Computed values

| Formula | Space group | Case | Theory | Remark | Result | experiment |
|---|---|---|---|---|---|---|
| amorphous Al57Zr22Si21 oxide | - | - | r2SCAN with HSE06's shift | a learned potential made the glass | calculated Tauc band gap 5.62 eV; index of refraction at 633 nm 1.775 | - |
| Y-Zr-Rh compound YZr2Rh | Immm | - | r²SCAN | - | minimum zirconium–rhodium bond distance d_min 2.77 Å; minimum yttrium–rhodium bond distance d_min 3.04 Å | - |
| Y2SSe2 | Immm | neutral Se antisite on the S site, 35-atom supercell, referenced to the pure elements | AM05 | doubtful: it includes the strain energy of another functional's geometry | E_f 0.2 eV | - |
| Ta4NbRh5 | P4/mmm | - | r²SCAN | - | ⟨V_Bader⟩(Ta) 13.8 Å³; ⟨V_Bader⟩(Nb) 13.8 Å³; ⟨V_Bader⟩(Rh) 17.5 Å³ | - |
| spinel CdGa2O4 | - | at 4 GPa | B1WC | - | calculated smallest valence-to-conduction band gap at the same k-point 3.361 eV | CdGa2O4 (Fd-3m) at ambient pressure: band gap = 3.5 eV (powder, diffuse reflectance) |
| ZnTeO4 | P2/c | ε_biax = +3.6% in the (010) plane, all other strains zero | MACE-MPA-0 (machine-learned potential) | - | lowest zone-centre optic mode frequency (negative when imaginary) 66.25 1/cm | - |
| Sr3AsN | Pnma | - | r2SCAN+rVV10 | - | K/μ 1.55; compressional wave velocity 4.66 km s⁻¹; transverse sound velocity 2.74 km s⁻¹; Debye sound velocity vD 3.04 km s⁻¹; TD 306 K; minimum lattice thermal conductivity 0.64 W/m-K | - |
| Sc-Pd-Al compound Sc3Pd2Al9 | Immm | - | r²SCAN | - | volume-normalized absorption cross section of a small nanosphere in water (400–700 nm) 13 μm²/μm³; volume-normalized absorption cross section of a small nanosphere in water (700–1350 nm) 3.7 μm²/μm³ | - |
| Si3Ge6C | R3m | uniaxially strained by +2% along [0001] | PET-OMat-S (machine-learned potential) | - | atomic volume 21 Å^3/atom | - |
| tin germanide (Sn7Ge9) | P3m1 | - | GGA-PBEsol | without LO-TO splitting | ω_max(Γ) 251 1/cm | - |
| yttrium bismuth oxide (Y2BiO2) | I4/mmm | (100) plane strained biaxially by -1.2% | SevenNet-l3i5 (machine-learned potential) | - | lowest zone-centre optic mode frequency (negative when imaginary) 60.42 1/cm | - |
| Sr2BiV3O11 | P-1 | interstitial H | r2SCAN with HSE06 band edges | - | zero-phonon line for hole capture in charge state 0 2.81 eV; Franck-Condon shift dFC for capture of a hole by a center of charge 0 1.09 eV; mean phonon energy Eph for capture of a hole by the 0 charge state 83 meV; lower bound on the Huang–Rhys factor S for hole capture in charge state 0 13.1; ΔEb (classical, nonradiative hole capture, q = 0) 0.68 eV; peak photon energy emitted if hole capture by the 0 charge state is radiative 1.72 eV | - |
| Sr2TeS | R-3m | - | r2SCAN+SOC | - | electrical conductivity per relaxation time σ/τ of the undoped material at 900 K 9.8e-05 ×10¹⁸ per Ω m s | - |
| Hf-Mn-Co compound Hf4Mn3Co | P2/m | - | r²SCAN | - | ⟨V_Bader⟩(Hf) 16.4 Å³; ⟨V_Bader⟩(Mn) 18.0 Å³; ⟨V_Bader⟩(Co) 18.7 Å³ | - |
| nickel iridium germanide (NiIr2Ge3) | R-3c | - | r²SCAN | - | colour parameter L* 79; a* value 0.00; CIELAB b* 8; C* 8 | - |
| chalcopyrite AgGaSe2 | - | substitutional Tm impurity at the Ag site, at the defect's most favorable μ limit | r2SCAN with HSE06 band edges | further charges may be stable | midgap formation energy 1.49 eV | - |